{"formula": "BeMgS2", "sg": "Cm", "xc": "HSE06", "calculated minimum direct band gap [eV]": 4.49, "calculated energy gap including spin-orbit interaction [eV]": 4.29}
{"formula": "LiSi2N3", "sg": "Imm2", "xc": "HSE06", "calculated minimum direct band gap [eV]": 4.16}
{"formula": "Ga4Ba3O9", "sg": "P-1", "xc": "HSE06+D3", "calculated minimum direct band gap [eV]": 4.82, "calculated energy gap including spin-orbit interaction [eV]": 4.76, "crystallographic density Dx [g cm⁻³]": 5.32, "energy above the convex hull of competing phases [meV/atom]": -17}
{"formula": "aluminum nitride", "case": "on the r2SCAN structure", "xc": "DD-RSH-CAM", "calculated minimum direct band gap [eV]": 6.47, "measured": "band gap 6.02 eV (wurtzite, 298 K)"}
{"formula": "C4H10N8O6Sr", "sg": "P-1", "xc": "HSE06", "calculated minimum direct band gap [eV]": 2.99, "calculated energy gap including spin-orbit interaction [eV]": 2.93}
{"formula": "NpGaAcO6", "sg": "P312", "xc": "HSE06", "calculated minimum direct band gap [eV]": 3.67}
{"formula": "AlHg2KSe4", "sg": "I222", "xc": "r²SCAN+rVV10", "calculated minimum direct band gap [eV]": 1.61, "calculated energy gap including spin-orbit interaction [eV]": 1.31}
{"formula": "β-beryllium oxide", "xc": "HSE06", "calculated minimum direct band gap [eV]": 9.18, "measured": "BeO (wurtzite, P63mc): band gap 10.6 eV"}
{"formula": "TiAuS2", "sg": "P6_3/mmc", "xc": "HSE06", "calculated minimum direct band gap [eV]": 0.39}
{"formula": "TlRbSe3", "sg": "P2_1/c", "xc": "r²SCANh", "calculated minimum direct band gap [eV]": 1.77, "calculated energy gap including spin-orbit interaction [eV]": 1.74, "crystallographic density Dx [g cm⁻³]": 4.78, "energy above the convex hull of competing phases [meV/atom]": 42}
{"formula": "TlK2RbCl4", "sg": "P2/m", "xc": "HSE06", "calculated minimum direct band gap [eV]": 5.16, "calculated energy gap including spin-orbit interaction [eV]": 4.87, "calculated direct band gap with SOC [eV]": 4.91}
{"formula": "SnBa3S4", "sg": "Pmm2", "xc": "HSE06", "calculated minimum direct band gap [eV]": 1.29, "calculated energy gap including spin-orbit interaction [eV]": 1.27, "calculated direct band gap with SOC [eV]": 1.27}
{"formula": "InAgP2Se6", "sg": "P-31c", "xc": "HSE06", "calculated minimum direct band gap [eV]": 1.58, "calculated energy gap including spin-orbit interaction [eV]": 1.43}
{"formula": "RhCoBi2O6", "sg": "P2_1/c", "xc": "HSE06", "calculated minimum direct band gap [eV]": 0.56}
{"formula": "Cu2Cs3I5", "sg": "Pnma", "case": "on the r2SCAN+rVV10 structure", "xc": "CAM-B3LYP", "calculated minimum direct band gap [eV]": 6.63, "measured": "band gap 3.8 eV (single crystal)"}
{"formula": "C13H11BrN2O3S", "sg": "P2_1", "xc": "r²SCAN+rVV10", "calculated minimum direct band gap [eV]": 2.29}
{"formula": "CoRb4Si2O7", "sg": "P-1", "xc": "HSE06", "calculated minimum direct band gap [eV]": 3.89}
{"formula": "BeTlRbBr4", "sg": "P2_1/m", "xc": "HSE06", "calculated minimum direct band gap [eV]": 5.24, "calculated energy gap including spin-orbit interaction [eV]": 4.72, "calculated direct band gap with SOC [eV]": 4.78}
{"formula": "NbSmNaKO5", "sg": "P4/nmm", "xc": "HSE06", "remark": "4f levels left out", "calculated minimum direct band gap [eV]": 4.96}
{"formula": "K2Pu3O14Te2", "sg": "P-1", "xc": "r²SCAN", "calculated minimum direct band gap [eV]": 1.06, "calculated energy gap including spin-orbit interaction [eV]": 0.95}
{"formula": "thallium formate", "sg": "Pnna", "xc": "HSE06", "calculated minimum direct band gap [eV]": 4.41, "calculated energy gap including spin-orbit interaction [eV]": 4.18, "calculated direct band gap with SOC [eV]": 4.18}
{"formula": "lithium orthoniobate", "sg": "P2/c", "xc": "HSE06", "calculated minimum direct band gap [eV]": 5.55, "calculated energy gap including spin-orbit interaction [eV]": 5.48}
{"formula": "GdAuSnTe3", "sg": "Cmcm", "xc": "r²SCAN+rVV10", "calculated minimum direct band gap [eV]": 0.65, "calculated energy gap including spin-orbit interaction [eV]": 0.00}
{"formula": "PuTl2Br2Cl4", "sg": "C2/m", "xc": "HSE06", "calculated minimum direct band gap [eV]": 2.25}
{"formula": "C2H8N4O3", "sg": "P2_1/c", "xc": "r²SCAN+rVV10", "calculated minimum direct band gap [eV]": 5.82}
{"formula": "Pb2V3O18Se5", "sg": "Pnma", "case": "on the r2SCAN+U structure", "xc": "CAM-B3LYP", "calculated minimum direct band gap [eV]": 7.28}
{"formula": "Na2CuZnF6", "sg": "P21/c", "xc": "HSE06", "calculated minimum direct band gap [eV]": 4.10}
{"formula": "diindium pentatelluride", "sg": "I4/m", "xc": "HSE06", "calculated minimum direct band gap [eV]": 1.58, "calculated energy gap including spin-orbit interaction [eV]": 1.46, "calculated direct band gap with SOC [eV]": 1.53}
{"formula": "MgCdS2", "sg": "P-4m2", "xc": "r²SCAN", "calculated minimum direct band gap [eV]": 2.48}
{"formula": "In2Zn3S6", "sg": "P3m1", "xc": "HSE06+D3", "calculated minimum direct band gap [eV]": 1.04, "measured": "band gap 2.8 eV (optical absorption)"}
{"formula": "RuZn3Tl2F12", "sg": "R-3m", "xc": "r²SCAN", "calculated minimum direct band gap [eV]": 0.79, "calculated energy gap including spin-orbit interaction [eV]": 0.65}
{"formula": "MoDy3O7", "sg": "C222_1", "xc": "HSE06", "remark": "4f levels left out", "calculated minimum direct band gap [eV]": 1.38}